{"formula": "rhombohedral AlLaO₃", "xc": "HSE06@PBE", "computed bandgap [eV]": 5.72, "experimental value": "band gap = 5.6 eV (single crystal, optical measurement)"}
{"formula": "FeBaF₆", "sg": "C2/m", "xc": "r2SCAN+U", "mass density [g/cm^3]": 4.55, "decomposition energy ΔEd (compound minus competing phases) [meV atom⁻¹]": -47}
{"formula": "TiCdCs₂Se₄", "sg": "Imm2", "xc": "an independent-particle absorption spectrum (r2SCAN, shifted to HSE06's gap)", "birefringence Δn at 589 nm": 0.126, "refractive index n (λ = 589 nm)": 2.25, "computed energy of the absorption threshold above the fundamental gap [eV]": 0.15}
{"formula": "NiTi₃", "sg": "Pm-3n", "xc": "r2SCAN", "mass density [g/cm^3]": 5.63, "decomposition energy ΔEd (compound minus competing phases) [meV atom⁻¹]": 32, "atomization energy per atom [eV/atom]": 4.85, "density of states at the Fermi level [per eV per atom]": 0.87}
{"formula": "Ga₉ScLa₂", "sg": "P-3m1", "xc": "PBEsol", "volume [A^3/atom]": 19.8}
{"formula": "Heusler SnPd₂Lu", "xc": "optB88-vdW", "volume [A^3/atom]": 19.2, "experimental value": "volume = 18.34 Å³/atom (diffraction)"}
{"formula": "LuOCl", "sg": "R-3m", "xc": "G0W0@r2SCAN", "smallest vertical quasi-particle gap at the G₀W₀ level with an r²SCAN reference [eV]": 7.18, "direct QP gap minus fundamental QP gap (G_0W_0 from r2SCAN) [eV]": 0.20}
{"formula": "LiCu2Zn2Ga", "sg": "P-3m1", "xc": "PET-OMAD, quasi-harmonic to first order, on a structure that the potential relaxed and DFT didn't", "αL (directional avg., 300 K, ML potential) [ppm/°C]": 25.9, "linear thermal expansion coefficient along the a axis at 300 K from a machine-learning potential [ppm/°C]": 27.0, "b-axis CTE at 300 K (ML potential) [ppm/°C]": 27.0, "MLIP-predicted c-axis CTE at 300 K [ppm/°C]": 23.7}
{"formula": "HfZr2O6", "sg": "P42/nmc", "xc": "evGW0", "computed bandgap [eV]": 6.37}
{"formula": "wurtzite InP", "xc": "SevenNet-l3i5 (machine-learned potential)", "Voigt–Reuss–Hill shear modulus [GPa]": 35.39, "E_Hill [GPa]": 88.80, "C11 [GPa]": 111.9, "C12 [GPa]": 37.53, "C13 [GPa]": 33.63, "C33 [GPa]": 109.3, "experimental value": "InP (F-43m): shear modulus = 33 GPa, Young's modulus = 89 GPa"}
{"formula": "ErLiO₂", "sg": "I4₁/amd", "xc": "PBE", "remark": "4f moments left out", "net spin moment [μB per atom]": 0.00}
{"formula": "BeSm₃Ca", "sg": "Pm-3m", "xc": "r2SCAN", "mass density [g/cm^3]": 4.93, "decomposition energy ΔEd (compound minus competing phases) [meV atom⁻¹]": 308, "density of states at the Fermi level [per eV per atom]": 0.89}
{"formula": "InSnF3", "sg": "P-1", "xc": "r2SCAN", "DOS effective mass of electrons mde [m_0]": 1.33, "minimum directional electron effective mass [m_0]": 0.55, "effective electron mass mn* in the direction of largest mass [m_0]": 2.94, "interband spacing to the next-higher band at the electron band edge [eV]": 1.11, "valence-band DOS effective mass [m_0]": 1.81, "lowest hole effective mass in any crystal direction [m_0]": 0.75}
{"formula": "NbTaN₂Br₂", "sg": "Pmm2", "xc": "r2SCAN+rVV10", "width of the transparency window above the lowest plasmon [eV]": 0.48, "width of the hyperbolic energy window [eV]": 2.24, "C* value in CIELAB colour space": 31, "CIE L*": 71, "CIELAB red–green component": -8, "b*": 30}
{"formula": "GdRhSi3", "sg": "I4mm", "xc": "r2SCAN", "mass density [g/cm^3]": 6.73, "decomposition energy ΔEd (compound minus competing phases) [meV atom⁻¹]": -11, "atomization energy per atom [eV/atom]": 5.50, "density of states at the Fermi level [per eV per atom]": 0.31}
{"formula": "layered MnLi₂O₃", "xc": "PBE+U", "mass density [g/cm^3]": 3.77, "experimental value": "density = 3.9 g/cm³ (monoclinic)"}
{"formula": "TlRbCl", "sg": "Cmcm", "xc": "r2SCAN+rVV10", "width of the transparency window above the lowest plasmon [eV]": 0.13, "width of the hyperbolic energy window [eV]": 2.81, "C* value in CIELAB colour space": 5, "CIE L*": 76, "CIELAB red–green component": -4, "b*": 3}
{"formula": "NaGd2CuS4", "sg": "Cmcm", "xc": "PBE", "mass density [g/cm^3]": 4.89, "decomposition energy ΔEd (compound minus competing phases) [meV atom⁻¹]": 0, "atomization energy per atom [eV/atom]": 4.66}
{"formula": "vacancy-ordered double perovskite WCs₂Cl₆", "xc": "PBE", "formation enthalpy [eV/atom]": -1.46, "experimental value": "formation enthalpy = -1446 kJ/mol, or -1.665 eV/atom (298 K, combustion calorimetry)"}
{"formula": "CdCsSb", "sg": "P6₃/mmc", "xc": "HSE06", "computed Eg (direct) [eV]": 0.75}
{"formula": "CaAl2Si2-type Cd₂BaAs₂", "xc": "PBEsol", "unit cell dimension a [Å]": 4.503, "c [Å]": 7.607, "mass density [g/cm^3]": 6.364, "average nearest-neighbor distance ⟨dNN⟩ [Å]": 2.838, "experimental value": "a = 4.513, c = 7.674 Å"}
{"formula": "NiV3S6", "sg": "C2/c", "xc": "r2SCAN", "maximum atomic magnetic moment μ_max [μ_B]": 1.47, "magnetization [T]": 0.21, "modulus of the electron spin polarization P(EF) [%]": 100}
{"formula": "Cs3GaTe3", "sg": "P63/m", "xc": "r2SCAN", "formation enthalpy [eV/atom]": -1.05}
{"formula": "AlLiAsCl₇", "sg": "P6₃mc", "xc": "r2SCAN+D4", "formation enthalpy [eV/atom]": -1.48}